Calculated properties

Q: What does GGA-PBEsol give for Al2Cu (space group #71)?
A: The density of states within about 0.2 eV of the Fermi level is 0.340 states/eV per atom, the mean Fermi velocity is 10.84 10⁵ m/s, the shear modulus (Hill average) is 32.20 GPa, the Young's modulus (Hill average) is 87.88 GPa, the Poisson's ratio (Hill average) is 0.364 and the longitudinal speed of sound in a polycrystal is 5.745 km/s.
Measurements on Al2Cu (I4/mcm) find a shear modulus of 41.4 GPa (4.2 K, ultrasonic pulse-echo) and a Poisson's ratio of 0.34. Measurements on Al2Cu (theta phase, I4/mcm) find a Young's modulus of 109.9 GPa (4.2 K, pulse-echo-overlap ultrasound).

Task: estimate the AM05 result for WSi (space group #221).
Answer: density of states within about 0.2 eV of the Fermi level 1.074 states/eV per atom and mean Fermi velocity 4.611 10⁵ m/s

Q: What does RPBE give for ScGaSb2 (space group P3m1)?
A: The hole mass (harmonic mean over directions) is 0.167 m_e.

Task: estimate the r²SCAN result for TaGe (space group #194).
Answer: resistivity times mean free path, ρλ (in the basal plane) 14.43 10⁻¹⁶ Ω m² and resistivity times mean free path, ρλ (along c) 8.116 10⁻¹⁶ Ω m²

Task: estimate the GGA-PBEsol result for GaAl2NP2 (space group #156).
Answer: shear modulus (Hill average) 51.81 GPa, Young's modulus (Hill average) 133.2 GPa, elastic constant C11 172.5 GPa, elastic constant C12 65.06 GPa, elastic constant C13 56.89 GPa and elastic constant C33 231.8 GPa

Q: What does r²SCAN+rVV10 with independent particles and HSE06's gap give for SbPSe3 (space group Cc)?
A: The electronic permittivity by independent particles is 11.80, the spread of the onset of absorption between polarisations is 0.16 eV and the absorption coefficient at 589 nm is 18.64 per μm.

Task: estimate the r²SCAN result for Li5YbMgBi3 (space group #107).
Answer: density 6.40 g/cm³, energy above competing phases 40 meV/atom, cohesive energy 2.49 eV/atom and states at Fermi level 0.40 per eV per atom

Task: estimate the GGA-PBEsol result for ZnO.
Answer: magnetic moment 0.0 μB/atom
In the lab, ZnO (P63mc) shows a saturation moment per atom of 0.0045 μB (298 K, defect-induced, 480 nm sputtered oxygen-tuned film; thicker films diamagnetic, SQUID magnetometry).

Task: estimate the r²SCAN result for UO2Cl2 (space group #62).
Answer: density 5.25 g/cm³, energy above competing phases -80 meV/atom and cohesive energy 5.37 eV/atom
As measured, it has a density of 5.43 g/cm³.

Task: estimate the r²SCAN, of the electrons alone result for KHgAu5S4 (space group #10).
Answer: refractive index 2.214 and birefringence 0.388

Task: estimate the r²SCAN+rVV10 result for CsNbO3 (space group #99).
Answer: calculated band gap 2.1 eV

Q: What does GGA-PBE give for hexagonal WC (space group P-6m2)?
A: The volume is 11 Å³/atom.
As measured, WC (P-6m2) has a volume of 10.38 Å³/atom (diffraction).